Simulation summary

According to r2SCAN + SOC, CaSn4Te5 (Immm) (remark: The undoped crystal's own electrons and holes change the coefficient by 10 μV/K or more up to 10¹⁸ per cm³ at 600 K and up to 10¹⁹ at 900 K, and the second set's often at heavier doping and lower temperature too. Those values hang on the gap, and on giving electrons and holes the same relaxation time. r2SCAN usually makes a gap too narrow. HSE06 gives these bands a gap of 0.40 eV) has a σa/τ (undoped, 300 K) of 0.0059 ×10¹⁸ per Ω m s, a σa/τ (undoped, 600 K) of 0.26 ×10¹⁸ per Ω m s, a σa/τ (undoped, 900 K) of 1.4 ×10¹⁸ per Ω m s, an intrinsic σ/τ along b at 300 K of 0.0080 ×10¹⁸ per Ω m s, an intrinsic σ/τ along b at 600 K of 0.36 ×10¹⁸ per Ω m s and an intrinsic σ/τ along b at 900 K of 2.0 ×10¹⁸ per Ω m s.
According to r2SCAN+U, triclinic Ni₄MgTl₄O₁₂ (P1) has a total magnetic moment per atom of 0.0 μB per atom.
At the r²SCAN level, a (201̄)-oriented surface of monoclinic Cu₃AgF₆ (C2/m) (terminated by 2 F over F, pattern: 2 of 2 that end so) shows a F surface-atom displacement along the outward normal, referenced to the slab center of -0.47 angstrom.
According to r²SCAN, orthorhombic IrNiZr₂ (Pmn2₁) has a density of electronic states at εF of 0.84 per eV per atom.
At the r2SCAN + SOC level, hole carriers in tetragonal KAgF₄ (potassium tetrafluoroargentate(III)) (I4/mcm) (remark: The holes are so heavy that they may hop rather than move in bands, which the calculation assumes) shows a S (300 K, doping 1e+18 cm⁻³) of 744 μV K⁻¹, a S (300 K, doping 1e+19 cm⁻³) of 546 μV K⁻¹, a S (300 K, doping 1e+20 cm⁻³) of 353 μV K⁻¹ and a S (300 K, doping 1e+21 cm⁻³) of 189 μV K⁻¹.
At the r²SCAN level, a (201)-oriented surface of monoclinic Mg₂CuO₃ (C2/m) (terminated by O over CuMg₂O, from the bulk band edges) shows a surface EA of 3.6 eV.
At the r2SCAN+rVV10 level, tetragonal TaTlK₂Te₄ (I4̄) shows an E_hull of 109 meV/atom, a cohesive energy Ec of 3.46 eV/atom, a crystallographic density Dx of 4.87 g/cm^3 and an E_form (SOC) of -0.628 eV/atom.
At the r²SCAN level, a (100)-oriented surface of monoclinic Bi₂Ba₂O₅ (P2₁/c) (terminated by a half-occupied layer of O over Bi, from the bulk band edges) shows a valence band maximum below the vacuum level of 4.9 eV.
At the r²SCAN level, rhombohedral ordered Cd₀.₈Mg₀.₂S₀.₂Te₀.₈ (R3m) shows a calculated band gap of 0.9 eV.
At the r²SCAN level, hexagonal GaPt₂Y (P6₃/mmc) shows a resistivity × MFP, worst axis of 15.5 ×10⁻¹⁶ Ω m².
At the r²SCAN level, monoclinic Mo₂Pr₂C₃ (P2₁/c) shows a second-order elastic constant C11 of 255 GPa, a second-order elastic constant C12 of 121 GPa, a second-order elastic constant C13 of 102 GPa, a second-order elastic constant C22 of 238 GPa, a second-order elastic constant C23 of 107 GPa and a second-order elastic constant C33 of 229 GPa.
At the HSE level, hexagonal NbSe₂ (niobium diselenide) (P6̄m2) shows a calculated energy band gap of an isolated layer of 0.50 eV.
According to r2SCAN+rVV10, the ThSe₃ homobilayer has an interfacial normal stiffness of 41.9 GPa/nm, a shear stiffness Ks of 15.2 GPa/nm and a z_min(upper-layer nuclei) − z_max(lower-layer nuclei) of 3.000 angstrom.
At the r²SCAN level, Ti2RuCu (P4/mmm) shows a (ρλ)_ab of 10.03 10⁻¹⁶ Ω m² and a product of resistivity and electron mean free path along the c direction of 8.149 10⁻¹⁶ Ω m².
According to r²SCAN, hexagonal AlTaZrC (P6₃mc) has a Ta–C nearest-neighbor distance of 2.18 angstrom, a Zr–C nearest-neighbor distance of 2.29 angstrom and a Ta–Al nearest-neighbor distance of 2.88 angstrom.
When Hg3S2F2 (I213) is measured, the volume is 19.26 Å³/atom (diffraction). According to r²SCAN, cubic Hg₃S₂F₂ (I2₁3) has a volume per atom of 20 Å³ per atom.
According to r2SCAN+rVV10 with HSE06 band edges, the Al_Sn defect in rhombohedral SnS₂ (tin disulfide) (R3̄m) (6c lattice site at (0, 0, 0.44) in reduced coordinates) has a number of singly occupied orbitals in the +1 charge state of 0.00, a number of singly occupied orbitals in the 0 charge state of 1 and a number of singly occupied orbitals in the -1 charge state of 0.00.
According to r2SCAN+rVV10, triclinic Au₂BaF₁₂ (P1) has a linear pressure coefficient of Eg of -71.3 meV/GPa, a calculated derivative of the band gap with respect to ln V of 1.45 eV, a calculated direct band gap deformation potential ∂Eg,dir/∂ln V of 1.45 eV and a bulk modulus −V(∂P/∂V) of 20.4 GPa.
At the r2SCAN+U level, Rb2NiO2 (I4/mmm) shows a bulk modulus divided by modulus of rigidity of 2.31, a speed of sound (longitudinal) of 3.50 km/s, a transverse acoustic velocity of 1.83 km/s, an average sound velocity of 2.05 km/s, a characteristic Debye temperature Θ of 216 K and a κ_min of 0.50 W/(m K).
At the HLE17 level, rhombohedral SnAg₂Sb₂ (R3̄m) (using the Au₂SnSb₂ cell parameters) shows a density of electronic states g(E) within roughly 0.2 eV on either side of the Fermi level of 0.475 states/eV per atom.
In experiments on SnTe (Fm-3m), the volume is 31.55 Å³/atom (diffraction). According to r2SCAN+rVV10, orthorhombic SnTe (tin telluride) (Fmmm) has a volume per atom of 33 Å³ per atom.
At the r²SCAN level, rhombohedral Zr₅Sc₃N₈ (R3̄m) shows a perceptual lightness L* of 91, a colour parameter a* of -14, a b* value of 83 and a C*ab of 85.
At the r2SCAN with HSE06's shift level, amorphous Si74C20N6 at 2.515 g/cm³ (remark: a learned potential made the glass; this method failed a lab check: refractive index) shows a refractive index at 633 nm of 3.675.
According to r²SCAN, orthorhombic CdAg₂SiSe₂S₂ (Fmm2) has a me* of 0.18 m0.